First-principles data

[r²SCAN] tetragonal GaCo6Ti (space group P4/mmm, #123): energy above hull = 158 meV/atom, cohesive energy = 4.58 eV/atom, states at Fermi level = 0.48 per eV per atom, unenhanced Sommerfeld coefficient = 9.04 mJ/(mol K²), density = 8.46 g/cm³
[r²SCAN] tetragonal AlZn3Ag4Ca2 (space group P-4m2, #115): energy above hull = 55 meV/atom, cohesive energy = 2.57 eV/atom, states at Fermi level = 0.46 per eV per atom, unenhanced Sommerfeld coefficient = 10.9 mJ/(mol K²), density = 6.02 g/cm³
[r²SCAN] CaSc3Se4 (space group P4/mmm): energy above hull = 69 meV/atom, cohesive energy = 4.92 eV/atom, states at Fermi level = 0.52 per eV per atom, unenhanced Sommerfeld coefficient = 9.84 mJ/(mol K²), density = 4.71 g/cm³
[r²SCAN] monoclinic Pd3BaSb2 (space group C2/m, #12): energy above hull = 48 meV/atom, cohesive energy = 3.97 eV/atom, states at Fermi level = 0.44 per eV per atom, unenhanced Sommerfeld coefficient = 6.24 mJ/(mol K²), density = 8.22 g/cm³, formation energy with spin-orbit coupling = -0.724 eV/atom
[r²SCAN] tetragonal PdZr4Mg (space group P4/mmm, #123): energy above hull = 24 meV/atom, cohesive energy = 4.99 eV/atom, states at Fermi level = 0.78 per eV per atom, unenhanced Sommerfeld coefficient = 11.04 mJ/(mol K²), density = 6.36 g/cm³
[r²SCAN] orthorhombic Ir6FeCr5 (space group Immm, #71): energy above hull = 0.0 meV/atom, cohesive energy = 5.66 eV/atom, states at Fermi level = 0.92 per eV per atom, unenhanced Sommerfeld coefficient = 26.0 mJ/(mol K²), density = 15.06 g/cm³, formation energy with spin-orbit coupling = -0.254 eV/atom
[r²SCAN] RuRh4Ga5 (space group P4/mmm): energy above hull = 14 meV/atom, cohesive energy = 4.90 eV/atom, states at Fermi level = 0.23 per eV per atom, unenhanced Sommerfeld coefficient = 5.5 mJ/(mol K²), density = 10.58 g/cm³
[r²SCAN] monoclinic FeUGe: energy above hull = 0.0 meV/atom, cohesive energy = 4.98 eV/atom, states at Fermi level = 0.57 per eV per atom, unenhanced Sommerfeld coefficient = 4.05 mJ/(mol K²), density = 11.28 g/cm³, formation energy with spin-orbit coupling = -0.322 eV/atom; vs lab value: Sommerfeld coefficient = 12 mJ/(mol K²) (roughly, from 2 to 7 K, from the heat capacity, on a pressed powder)
[r²SCAN] orthorhombic Pd6Fe7 (space group Pbam, #55): energy above hull = 63 meV/atom, cohesive energy = 4.46 eV/atom, states at Fermi level = 0.45 per eV per atom, unenhanced Sommerfeld coefficient = 13.8 mJ/(mol K²), density = 9.72 g/cm³
[r²SCAN] Sc4SnO (space group C2/c): energy above hull = 111 meV/atom, cohesive energy = 5.00 eV/atom, states at Fermi level = 0.38 per eV per atom, unenhanced Sommerfeld coefficient = 5.40 mJ/(mol K²), density = 4.49 g/cm³, formation energy with spin-orbit coupling = -1.300 eV/atom
[r²SCAN] tetragonal AlMnY2C (space group P4/mmm, #123): energy above hull = 13 meV/atom, cohesive energy = 4.97 eV/atom, states at Fermi level = 0.39 per eV per atom, unenhanced Sommerfeld coefficient = 4.55 mJ/(mol K²), density = 4.65 g/cm³
[r²SCAN] trigonal Sn2Mg2SrBa (space group P-3m1, #164): energy above hull = 57 meV/atom, cohesive energy = 2.92 eV/atom, states at Fermi level = 0.10 per eV per atom, unenhanced Sommerfeld coefficient = 1.38 mJ/(mol K²), density = 4.39 g/cm³, formation energy with spin-orbit coupling = -0.628 eV/atom
[r²SCAN] rhombohedral BeRu3U2 (space group R-3m, #166): energy above hull = 16 meV/atom, cohesive energy = 5.95 eV/atom, states at Fermi level = 0.99 per eV per atom, unenhanced Sommerfeld coefficient = 13.98 mJ/(mol K²), density = 13.8 g/cm³, formation energy with spin-orbit coupling = -0.387 eV/atom
[r²SCAN] tetragonal Pd6ZrMg (space group P4/mmm, #123): energy above hull = 0.0 meV/atom, cohesive energy = 4.69 eV/atom, states at Fermi level = 0.64 per eV per atom, unenhanced Sommerfeld coefficient = 12.16 mJ/(mol K²), density = 10.02 g/cm³
[r²SCAN] tetragonal Zn5Ni4Fe (space group P4/mmm, #123): energy above hull = 26 meV/atom, cohesive energy = 3.26 eV/atom, states at Fermi level = 0.35 per eV per atom, unenhanced Sommerfeld coefficient = 8.3 mJ/(mol K²), density = 8.70 g/cm³
[r²SCAN] orthorhombic Sr6Si5N2 (space group Pmmn, #59): energy above hull = 47 meV/atom, cohesive energy = 4.10 eV/atom, states at Fermi level = 0.13 per eV per atom, unenhanced Sommerfeld coefficient = 4.0 mJ/(mol K²), density = 3.60 g/cm³
[r²SCAN] orthorhombic In3Mg3Y2 (space group Pmmm, #47): energy above hull = 24 meV/atom, cohesive energy = 3.00 eV/atom, states at Fermi level = 0.42 per eV per atom, unenhanced Sommerfeld coefficient = 7.92 mJ/(mol K²), density = 5.12 g/cm³
[r²SCAN] cubic Rh4CaAs12 (space group Im-3, #204): energy above hull = 62 meV/atom, cohesive energy = 3.97 eV/atom, states at Fermi level = 0.42 per eV per atom, unenhanced Sommerfeld coefficient = 16.8 mJ/(mol K²), density = 7.09 g/cm³
[r²SCAN] hexagonal GaPdHf (space group P6_3/mmc, #194): energy above hull = 54 meV/atom, cohesive energy = 5.13 eV/atom, states at Fermi level = 0.41 per eV per atom, unenhanced Sommerfeld coefficient = 2.91 mJ/(mol K²), density = 11.69 g/cm³, formation energy with spin-orbit coupling = -0.697 eV/atom
[r²SCAN] TaRhSi (space group Pnma): energy above hull = 0.0 meV/atom, cohesive energy = 6.91 eV/atom, states at Fermi level = 0.17 per eV per atom, unenhanced Sommerfeld coefficient = 1.20 mJ/(mol K²), density = 11.92 g/cm³, formation energy with spin-orbit coupling = -0.888 eV/atom
[r²SCAN] cubic Zn7Rh (space group Fm-3m, #225): energy above hull = 45 meV/atom, cohesive energy = 2.15 eV/atom, states at Fermi level = 0.31 per eV per atom, unenhanced Sommerfeld coefficient = 5.84 mJ/(mol K²), density = 8.49 g/cm³
[r²SCAN] tetragonal AgMg2Sc3 (space group P4/mmm, #123): energy above hull = 6 meV/atom, cohesive energy = 3.18 eV/atom, states at Fermi level = 0.73 per eV per atom, unenhanced Sommerfeld coefficient = 10.26 mJ/(mol K²), density = 3.65 g/cm³
[r²SCAN] Co2PdPt (space group P4/nmm): energy above hull = 34 meV/atom, cohesive energy = 4.87 eV/atom, states at Fermi level = 0.69 per eV per atom, unenhanced Sommerfeld coefficient = 6.48 mJ/(mol K²), density = 13.22 g/cm³, formation energy with spin-orbit coupling = -0.059 eV/atom
[r²SCAN] tetragonal Pt12PdRh3 (space group P4/mmm, #123): energy above hull = 6 meV/atom, cohesive energy = 5.56 eV/atom, states at Fermi level = 1.27 per eV per atom, unenhanced Sommerfeld coefficient = 48.0 mJ/(mol K²), density = 19.04 g/cm³